Formula, Space group, System, Method, Computed VBM–CBM gap [eV], measured
ordered PbS0.6Te0.4, "R-3m, #166", under biaxial strain of +1.6% in the (0001) plane, DFT-PBEsol, 0.33, -
ordered Mg0.5Zn0.5S, "P-4m2, #115", -, HSE06@PBE, 3.79, -
INa, "P6_3/mmc, #194", -, r2SCAN+rVV10, 4.41, INa (Fm-3m): band gap = 5.8 eV
LiNbO2, P63/mmc, at 8 GPa, DFT-r2SCAN, 1.85, -
F4Pb, "I4/mmm, #139", -, DFT-HSE06, 3.84, -
CaSnI4, Pmm2, -, HSE06+D3, 1.78, -
OSSn2, "P4/nmm, #129", -, r2SCAN+rVV10, 1.21, -
cubic TeZn, -, -, HSEsol, 2.12, band gap = 2.2 eV (sphalerite)
Li2NaSb, "Fm-3m, #225", -, DFT-r2SCAN, 1.20, -
Br3HK4, "Pm-3m, #221", -, HSE06@PBE, 4.38, -
Ba2F6Zn, "Fm-3m, #225", -, DD-RSH-CAM with spin-orbit coupling, 11.19, -
Cd3Cl2Te2, "I2_13, #199", -, r2SCAN+D4, 2.14, -
spinel CdIn2Se4, -, -, DFT-r2SCAN, 0.74, "CdIn2Se4 (α, P-42m): band gap = 1.61 eV (83 K, indirect, photoconductivity)"
Cl2Pd, "C2/m, #12", -, rev-vdW-DF2, 0.55, -
PtSSe, "F-43m, #216", -, DFT-HSE06, 1.64, -
BN, "P-6m2, #187", "-4.5% biaxial strain in (0001), no Poisson relaxation", DFT-r2SCAN, 5.20, unstrained BN (P-6m2): optical gap = 6.04 eV (deep-UV cryogenic micro-photoluminescence of the exciton)